Simulation summary

With hybrid DFT (HSE06), we obtain for BaNdCuO5B in P4bm, No. 100 (remark: 4f levels left out) a theoretical energy band gap of 2.83 eV.
Calculations on the (100) face of Mg-Y-Sn compound MgYSn2 in I4/mmm, No. 139 (9.0 Å thick) with DFT (LDA) yield a theoretical energy band gap of 0.00 eV.
Calculations on SnGe2S6 in C2/c with evGW0@r2SCAN yield a theoretical energy band gap of 3.46 eV.
With hybrid DFT (HSE06), we obtain for ZrCl (zirconium chloride) in P-3m1, No. 164 a theoretical energy band gap of 0.00 eV.
With hybrid DFT (HSE06), we obtain for Li2AgMnCl6 (lithium silver manganese chloride) in P1, No. 1 a theoretical energy band gap of 0.00 eV.
With DFT (r2SCAN), we obtain for BaCu3GaS4 in P3221 a theoretical energy band gap of 1.48 eV. Experiment gives it a band gap of 2.2 eV (UV-vis diffuse reflectance).
With hybrid DFT (HSE06), we obtain for SrIrO3 (strontium iridium oxide) in R-3c, No. 167 a theoretical energy band gap of 0.44 eV. Experimentally, SrIrO3 (Pnma) has a band gap of 0 eV (a metal, no gap).
Calculations on Sn3PbTe4 (tin lead telluride) in Pm-3m, No. 221 with hybrid DFT (HSE06) yield a theoretical energy band gap of 0.25 eV.
Calculations on Sr2PtH6 (strontium platinum hydride) in Cmce, No. 64 with hybrid DFT (HSE06) yield a theoretical energy band gap of 2.05 eV.
With hybrid DFT (HSE06), we obtain for the (110) face of Zr-Ta-Ir compound ZrTaIr2 in P4/mmm, No. 123 (6.3 Å thick) a theoretical energy band gap of 0.00 eV.
With DFT-PBEsol, we obtain for ordered Zr2Se0.25S0.75 in Imm2, No. 44 a theoretical energy band gap of 0.00 eV.
Calculations on PmP2O6Br in P21, No. 4 with r2SCAN+rVV10 (remark: 4f levels left out) yield a theoretical energy band gap of 5.67 eV.
Calculations on C18H12P4 in P-1, No. 2 with HSE06+D3 yield a theoretical energy band gap of 1.46 eV.
With DFT (r2SCAN), we obtain for V3RhIr2 in P4/mmm a theoretical energy band gap of 0.00 eV.
Calculations on Cl in P21/c with optB88-vdW yield a theoretical energy band gap of 1.76 eV.
With hybrid DFT (HSE06), we obtain for NaLi2TlBr6 (sodium lithium thallium bromide) in R3, No. 146 a theoretical energy band gap of 2.58 eV.